First-principles data

ZnIr<sub>2</sub>Te<sub>4</sub> (Fd-3m, #227) was studied in r²SCAN+rVV10, where its G equals 40 GPa and its Young modulus equals 103 GPa.
Within r²SCAN, LiCa<sub>2</sub>NiN<sub>2</sub> (Pmmm, #47) is found to have a G of 47 GPa and a Young modulus of 119 GPa.
Mg<sub>4</sub>RhPt (C2/m, #12) was studied in r²SCAN, where its G equals 42.3 GPa, its Young modulus equals 106 GPa, its Poisson's ratio σ equals 0.25, its ρ<sub>calc</sub> equals 6.36 g/cm³, its bulk modulus (K) equals 62.1 GPa and its universal elastic anisotropy index equals 3.6.
Sc<sub>4</sub>NbRh<sub>5</sub> (P4/mmm, #123) was studied in r²SCAN, where its G equals 48.0 GPa, its Young modulus equals 131 GPa, its Poisson's ratio σ equals 0.36, its ρ<sub>calc</sub> equals 7.98 g/cm³, its bulk modulus (K) equals 155 GPa and its universal elastic anisotropy index equals 0.75.
BaSr(SeO<sub>4</sub>)<sub>2</sub> (R-3, #148) was studied in r²SCAN, where its G equals 19.5 GPa, its Young modulus equals 51.2 GPa, its Poisson's ratio σ equals 0.31, its ρ<sub>calc</sub> equals 4.48 g/cm³, its bulk modulus (K) equals 44.1 GPa and its universal elastic anisotropy index equals 2.1.
Within r²SCAN, Y3IrIn5 (P-62m) is found to have a G of 47.4 GPa, a Young modulus of 118 GPa, a Poisson's ratio σ of 0.25, a ρ<sub>calc</sub> of 7.93 g/cm³, a bulk modulus (K) of 77.5 GPa and a universal elastic anisotropy index of 0.21.
CoZnGa (Pmmm, #47) was studied in r²SCAN, where its G equals 65 GPa.
In<sub>8</sub>Bi<sub>7</sub>Sb (F-43m, #216) was studied in r²SCAN+rVV10, where its G equals 17.3 GPa and its Young modulus equals 45 GPa.
K3BiS3 (P213) was studied in r²SCAN+rVV10, where its G equals 11.3 GPa, its Young modulus equals 28.3 GPa, its Poisson's ratio σ equals 0.25, its ρ<sub>calc</sub> equals 3.42 g/cm³, its bulk modulus (K) equals 19.1 GPa and its universal elastic anisotropy index equals 0.13.
Ti2PdAl3 (P63/mmc) was studied in r²SCAN, where its G equals 88.4 GPa, its Young modulus equals 217 GPa, its Poisson's ratio σ equals 0.23, its ρ<sub>calc</sub> equals 4.98 g/cm³, its bulk modulus (K) equals 132 GPa and its universal elastic anisotropy index equals 0.01.
Ta<sub>4</sub>WCr (P4/mmm, #123) was studied in r²SCAN, where its G equals 70.0 GPa, its Young modulus equals 190 GPa, its Poisson's ratio σ equals 0.36, its ρ<sub>calc</sub> equals 16 g/cm³, its bulk modulus (K) equals 219 GPa and its universal elastic anisotropy index equals 0.29.
Within r²SCAN, Sc2OsZn (Fm-3m) is found to have a G of 51 GPa and a Young modulus of 136 GPa.
Within r²SCAN, NiRu<sub>2</sub>Ga<sub>3</sub> (Cmmm, #65) is found to have a G of 99.0 GPa, a Young modulus of 256 GPa, a Poisson's ratio σ of 0.29, a ρ<sub>calc</sub> of 9.98 g/cm³, a bulk modulus (K) of 206 GPa and a universal elastic anisotropy index of 0.07.
Within r²SCAN, BeTe (P4<sub>2</sub>/mnm, #136) is found to have a G of 26.4 GPa, a Young modulus of 68.1 GPa, a Poisson's ratio σ of 0.29, a ρ<sub>calc</sub> of 4.77 g/cm³, a bulk modulus (K) of 53.2 GPa and a universal elastic anisotropy index of 0.98. When BeTe (zinc blende (B3), F-43m) is measured, the bulk modulus is 66.8 GPa (powder, 300 K). When BeTe (zincblende, F-43m) is measured, the density is 5.1 g/cm³.
Within r²SCAN, ScHf<sub>3</sub>N<sub>4</sub> (Cmmm, #65) is found to have a G of 181 GPa and a Young modulus of 442 GPa.
Within r²SCAN, SrBeI<sub>4</sub> (I4<sub>1</sub>/a, #88) is found to have a G of 10 GPa and a Young modulus of 25 GPa.
Within r²SCAN, NbPdPt (Cmcm, #63) is found to have a G of 95.8 GPa, a Young modulus of 253 GPa, a Poisson's ratio σ of 0.32, a ρ<sub>calc</sub> of 13.9 g/cm³, a bulk modulus (K) of 237 GPa and a universal elastic anisotropy index of 0.23.
Ge2Te3 (R-3m) was studied in r²SCAN+rVV10, where its G equals 7.6 GPa, its Young modulus equals 21.3 GPa, its Poisson's ratio σ equals 0.40, its ρ<sub>calc</sub> equals 6.36 g/cm³, its bulk modulus (K) equals 30.1 GPa and its universal elastic anisotropy index equals 8.8.
Within r²SCAN+rVV10, Na4NpO5 (I4/m) is found to have a G of 44 GPa and a Young modulus of 106 GPa.
Within r²SCAN+U, Li<sub>4</sub>FeSbO<sub>6</sub> (C2, #5) is found to have a G of 66 GPa and a Young modulus of 164 GPa.
Within r²SCAN+U, NH4NaMnP2O7·3H2O (Cc) is found to have a G of 26.3 GPa, a Young modulus of 66.6 GPa, a Poisson's ratio σ of 0.27, a ρ<sub>calc</sub> of 2.43 g/cm³, a bulk modulus (K) of 46.8 GPa and a universal elastic anisotropy index of 0.14.
SrPuO<sub>4</sub> (C2/m, #12) was studied in r²SCAN, where its G equals 42.3 GPa, its Young modulus equals 115 GPa, its Poisson's ratio σ equals 0.36, its ρ<sub>calc</sub> equals 8.04 g/cm³, its bulk modulus (K) equals 133 GPa and its universal elastic anisotropy index equals 4.7. When SrPuO4 (rhombohedral, R-3m) is measured, the density is 7.72 g/cm³.
Sr2La2O5 (Cmce) was studied in r²SCAN, where its G equals 47.1 GPa, its Young modulus equals 124 GPa, its Poisson's ratio σ equals 0.31, its ρ<sub>calc</sub> equals 6.17 g/cm³, its bulk modulus (K) equals 109 GPa and its universal elastic anisotropy index equals 1.3.
Zr<sub>3</sub>AlN (Cmcm, #63) was studied in r²SCAN, where its G equals 97.3 GPa, its Young modulus equals 239 GPa, its Poisson's ratio σ equals 0.23, its ρ<sub>calc</sub> equals 5.97 g/cm³, its bulk modulus (K) equals 145 GPa and its universal elastic anisotropy index equals 0.20.